Calculated properties

| formula | space group | case | functional | remark | result | expt. |
|---|---|---|---|---|---|---|
| TiCu4Zn3 | P4/mmm, #123 | - | r²SCAN | - | plasma frequency 4.41 eV; rms Fermi velocity 4.99 ×10⁵ m/s; resistivity times mean free path 14.0 ×10⁻¹⁶ Ω m²; lowest plasma frequency 3.91 eV; highest plasma frequency 4.64 eV; resistivity times mean free path along best axis 13.5 ×10⁻¹⁶ Ω m² | - |
| K4Ti4OBr12 | C2/m, #12 | - | r²SCAN+U+rVV10 shifted to the HSE06 gap | - | onset of direct absorption at 10 per μm 2.00 eV; efficiency of an ideal solar cell 0.5 μm thick by direct absorption 15.7 % | - |
| Sr3Fe2TeO9 | P-3m1, #164 | - | HSE | - | sizes of the largest moments within atomic spheres (Fe) 3.88 μB | - |
| K3CrBrF6 | Pbam, #55 | - | r²SCAN+U | - | formation energy -2.75 eV/atom | - |
| LiBiP2Se6 | R-3 | - | r²SCAN+rVV10 | - | electrons per atom (filled shells, Bi 6s) 2.0; band centre from the valence band top (filled shells, Bi 6s) -10.22 eV; electrons per atom (filled shells, Bi 6p) 2.3; electrons per atom (filled shells, P 3p) 3.0; electrons per atom (filled shells, Se 4p) 4.5; band centre from the valence band top (filled shells, Se 4p) -2.39 eV | - |
| La3In2Ge | - | (10-10)-oriented slab, ≈9-Å-thick layer with the outermost In substituted by Ga, indices in the ordered crystal's lattice basis | MS-PBEl | - | theoretical band gap 0.00 eV | - |
| wurtzite GaN | P63mc | Ga on N's site | HSE | further charges may be stable | zero phonon line (electron capture at charge +2) 1.87 eV; relaxation energy (electron capture at charge +2) 1.06 eV; mean phonon energy (electron capture at charge +2) 39 meV; lower bound on the Huang Rhys factor (electron capture at charge +2) 27.3; classical barrier to nonradiative capture (electron capture at charge +2) 0.16 eV; emission peak if radiative (electron capture at charge +2) 0.81 eV | - |
| Au2InGa | P21/m | (001) surface, ending in In over Au | r²SCAN | - | work function 4.16 eV | - |
| MgAs2 | I4122 | - | r²SCAN | - | electron density of states mass 0.18 m_e; effective density of conduction states at 300 K 1.8e+18 per cm³; distance to the next conduction band 0.38 eV; hole mass 0.42 m_e; hole density of states mass 0.44 m_e; effective density of valence states at 300 K 7.4e+18 per cm³ | - |
| Na3La2PuS6 | C2/m, #12 | - | HSE | - | theoretical least direct gap 2.71 eV | - |
| Sn3Si5C6Ge2 | P1, #1 | substitutional Al on the Si site (AlSi) (site 5 of 5), 1 out of 10 | GGA-PBEsol | - | density of states within about 0.4 eV of the Fermi level 0.065 states/eV per atom | - |
| BaCu3O4 | Cmmm | -1.5% uniaxial strain along [100] | r²SCAN | doubtful: the cells may be in different spin or electronic states, so their differences needn't come from the stated change | lattice constant b 11.06 Å; lattice constant c 3.972 Å; density 5.452 g/cm³; mean distance to the nearest neighbour 2.026 Å; shortest distance from Cu to its first shell of neighbours 1.907 Å; longest distance from Cu to its first shell of neighbours 1.955 Å | BaCu3O4 (Cmmm): a = 5.54, b = 10.97, c = 3.94 Å (diffraction, on the paper's own axes) |
| Fe5Si3 | P63/mcm | double counting: fixed, bands: pbesol, kelvin: 600 | PBEsol+DMFT at 600 K with a fixed double counting, paramagnetic | - | paramagnet's gap by DMFT 0.0 eV; mass enhancement by DMFT 2.68; electronic heat capacity coefficient γ by DMFT, per formula unit 110.5 mJ/(mol K²); paramagnet's largest lasting local moment along one axis by DMFT 1.13 μB; largest instantaneous local moment along one axis by DMFT 2.02 μB | Fe5Si3 (P63/mcm): band gap 0 eV (metallic, no gap) |
| Hg0.625Zn0.375S/MgS on Hg0.625Zn0.375S(001) | - | - | HSE06+SOC | - | electron barrier from the first layer into the second 1.970 eV; hole barrier from the first layer into the second 1.262 eV; theoretical first layer's gap 1.237 eV; theoretical second layer's gap 4.468 eV | - |
| Sr3BN3 | P4/mmm, #123 | electron carriers | r²SCAN+SOC | The undoped crystal's own electrons and holes change the coefficient by 10 μV/K or more up to 10¹⁸ per cm³ at 900 K, and the second set's often at heavier doping and lower temperature too. Those values hang on the gap, and on giving electrons and holes the same relaxation time. r2SCAN usually makes a gap too narrow. HSE06 gives these bands a gap of 1.30 eV | highest power factor over relaxation time (with a coefficient of at least 100 microvolt per K, 600 K) 7.1 ×10¹⁰ W/(m K² s) | - |
| La3(TeO6)(BO3) | P6_3, #173 | - | r²SCAN | signs depend on the cell's orientation | ions' part of the Pockels coefficient (r13) -0.54 pm/V; ions' part of the Pockels coefficient (r51) -0.46 pm/V; ions' part of the Pockels coefficient (r41) 0.23 pm/V; ions' part of the Pockels coefficient (r33) -0.26 pm/V | - |
| 3R beta-copper(I) thiocyanate | - | - | r²SCAN | - | energy above hull 286 meV/atom; cohesive energy 4.68 eV/atom; density 2.98 g/cm³ | CuSCN (phase not stated): density 2.85 g/cm³ (288 to 298 K) |
| La2FePd3As4 | P-4m2, #115 | - | r²SCAN | - | plasma frequency 2.36 eV; rms Fermi velocity 2.83 ×10⁵ m/s; resistivity times mean free path 29.8 ×10⁻¹⁶ Ω m²; lowest plasma frequency 1.60 eV; highest plasma frequency 2.66 eV; resistivity times mean free path along best axis 25.9 ×10⁻¹⁶ Ω m² | - |
| Ca3MgIn2 | Cmmm, #65 | - | r²SCAN | - | states at the Fermi level 0.53 per eV per atom | - |
| Sm2MnTiO6 | P2_1/c, #14 | at 300 kelvin | r²SCAN+U | - | frequency below which heat is carried in 100 nm grains (50%) 66 cm-1; frequency below which heat is carried in 100 nm grains (90%) 227 cm-1 | - |
| GaSn2Bi | R3m, #160 | - | HSE | - | theoretical band gap with spin-orbit coupling 0.00 eV | - |
| MgAg2SnSe4 | I-42m, #121 | (100) biaxial strain, ε = +1% | HSEsol | - | lowest optical phonon at the zone centre (negative if imaginary) 38.23 cm⁻¹ | - |
| Ba2PdPtIn4 | Amm2, #38 | - | PBEsol+SOC | - | resistivity at 300 K 29.0 μΩ cm | - |
| Cd3BeS4 | Pmn2_1, #31 | - | r²SCAN+rVV10 | - | density 4.52 g/cm³; energy above competing phases 19 meV/atom; cohesive energy 3.39 eV/atom | - |
| MnZrSe3 | P21/m | at 600 K | r²SCAN+rVV10 | - | frequency below which heat is carried (50%) 41 cm-1; frequency below which heat is carried (90%) 131 cm-1 | - |
| Mg2AsN3 | Cmc2_1, #36 | N on the As site (NAs) | HSE | - | transition level above valence band (+4/+3) 0.03 eV; transition level below conduction band (+4/+3) 4.07 eV; transition level above valence band (+1/0) 1.27 eV; transition level below conduction band (+1/0) 2.84 eV; transition level above valence band (0/-1) 3.04 eV; transition level below conduction band (0/-1) 1.06 eV | - |
| Ti2NbV2B6 | Cmmm, #65 | - | r²SCAN | - | field gradient Vzz (Ti) 1.19 ×10²¹ V/m²; field gradient's asymmetry (Ti) 0.08; quadrupole coupling size (Ti) 7.12 MHz; highest NQR line (Ti) 1.52 MHz; field gradient Vzz (Nb) 4.65 ×10²¹ V/m²; field gradient's asymmetry (Nb) 0.07 | - |
| Cs2CoF6 | Fm-3m | - | r²SCAN+U | - | mean on site force constant (Cs) 34 N/m; mean on site force constant (Co) 724 N/m; mean on site force constant (F) 135 N/m | - |
| single-layer hafnium diselenide on a zirconium ditelluride electrode | - | - | r²SCAN+rVV10 with HSE06 band edges | this method failed a lab check: a barrier's change between two contacts, against spectra | electron barrier 0.309 eV; hole barrier 0.827 eV | - |
| Na3Pb2NpS6 | C2/m, #12 | - | HSE | - | theoretical least direct gap 1.31 eV | - |
| YHBrI | P-6m2, #187 | substitutional Hf on the Y site (HfY) (site 2 of 2), 1 out of 8 | PBE0-1/3 | - | theoretical widest gap near the Fermi level 3.655 eV; theoretical gap between filled and empty levels 0.000 eV | - |
| MgAl2Se4 | I-4, #82 | electron carriers | HSE06+SOC | - | highest power factor over relaxation time (300 K) 7.6 ×10¹⁰ W/(m K² s); highest power factor over relaxation time (600 K) 26 ×10¹⁰ W/(m K² s); highest power factor over relaxation time (900 K) 48 ×10¹⁰ W/(m K² s) | - |